First-principles data

Formula, Space group, Functional, Remark, Bulk over shear modulus, Longitudinal sound speed [km/s], Transverse sound speed [km/s], Mean sound speed [km/s], Debye temperature [K], Minimum lattice thermal conductivity [W/(m K)], measured
Ag9Si2O8(NO3), P1, r2SCAN, -, 5.62, 3.90, 1.48, 1.68, 208, 0.66, -
NaCl-type lithium iodide, -, r2SCAN+rVV10, -, 1.49, 3.20, 1.91, 2.11, 211, 0.44, "longitudinal speed of sound 2.85 km/s (298 K), transverse speed of sound 1.608 km/s (isotropic speed), Debye temperature 200.5 K (calorimetric, low-temperature heat capacity)"
Sr-Ca-Ir compound SrCa6Ir, C2/c, r2SCAN, "metallic, and in good metals electrons carry most of the heat", 1.72, 3.31, 1.90, 2.11, 183, 0.33, -
silver aluminum molybdenum oxide (AgAlMo2O8), C2/c, r2SCAN, -, 1.92, 4.29, 2.38, 2.65, 326, 0.86, -
C18H32MnN2O8P2, P-1, r2SCAN+rVV10, -, 2.37, 4.33, 2.25, 2.52, 363, 1.1, -
terbium platinum phosphide (TbPtP), P-6m2, r2SCAN, "metallic, and in good metals electrons carry most of the heat", 2.60, 4.34, 2.19, 2.45, 273, 0.68, -
schuetteite (basic mercuric sulfate), P31, r2SCAN, -, 3.70, 3.06, 1.36, 1.54, 187, 0.54, -
La-Ni-Cu-Ga compound LaNiCuGa5, Imm2, r2SCAN, "metallic, and in good metals electrons carry most of the heat", 2.01, 4.60, 2.51, 2.80, 324, 0.81, -
Ti2Sn3, Cmce, r2SCAN, "metallic, and in good metals electrons carry most of the heat", 1.84, 4.79, 2.69, 2.99, 323, 0.74, -
Ni5Te2O12, C2, r2SCAN+U, -, 1.81, 6.00, 3.39, 3.77, 500, 1.4, -
manganese iron arsenide (MnFeAs4), P2/m, r2SCAN, "metallic, and in good metals electrons carry most of the heat", 1.27, 5.51, 3.41, 3.76, 439, 1.1, -
Ba3InRu2O9, P63/mmc, r2SCAN, -, 2.25, 5.58, 2.95, 3.30, 406, 1.1, -
Sc-Ni-In compound Sc3Ni2In, P4/mmm, r2SCAN, "metallic, and in good metals electrons carry most of the heat", 2.29, 5.17, 2.72, 3.04, 346, 0.86, -
W-Ga-Al compound WGaAl4, P6322, r2SCAN, "metallic, and in good metals electrons carry most of the heat", 1.29, 6.51, 4.02, 4.43, 534, 1.3, -
Ti-Pd-Pt compound Ti2PdPt9, P4/mmm, r2SCAN, "metallic, and in good metals electrons carry most of the heat", 2.65, 4.59, 2.30, 2.58, 311, 0.84, -
Hf2ON2, I4/mmm, r2SCAN, -, 3.69, 5.44, 2.43, 2.74, 316, 0.86, -
C2/c clinoferrosilite (ferrous metasilicate), -, r2SCAN+U, -, 2.08, 5.89, 3.19, 3.56, 474, 1.4, "FeSiO3 (Pbca): longitudinal speed of sound 6.524 km/s (295 K, Voigt-Reuss-Hill average of measured elastic constants), mean speed of sound 4.026 km/s (measured elastic constants); FeSiO3 (phase not stated): Debye temperature 567 K (298 K, from elastic constants); FeSiO3 (pyroxene (ferrosilite), Pbca): transverse speed of sound 3.72 km/s"
zirconium molybdenum oxide (ZrMoO4), I41/amd, r2SCAN+U, -, 1.92, 8.33, 4.62, 5.14, 699, 2.0, -
yttrium rhodium indium germanide (Y3RhIn3Ge2), P-62m, r2SCAN, "metallic, and in good metals electrons carry most of the heat", 1.53, 4.83, 2.85, 3.16, 336, 0.75, -
Sr-Rh-Ag compound SrRhAg, Imma, r2SCAN, "metallic, and in good metals electrons carry most of the heat", 2.67, 3.99, 2.00, 2.24, 242, 0.59, -
cesium silver uranium telluride (CsAgUTe3), Cmcm, r2SCAN+rVV10, -, 1.61, 2.60, 1.52, 1.68, 152, 0.29, -
NbCoP, Pnma, r2SCAN, "metallic, and in good metals electrons carry most of the heat", 1.89, 7.26, 4.04, 4.50, 575, 1.6, -
Mg3NiAl3Si2, P-62m, r2SCAN, "metallic, and in good metals electrons carry most of the heat", 1.64, 7.27, 4.22, 4.68, 549, 1.4, -
C2H4O6P2Sn2, P21/c, r2SCAN+rVV10, -, 1.16, 3.80, 2.41, 2.65, 343, 0.91, -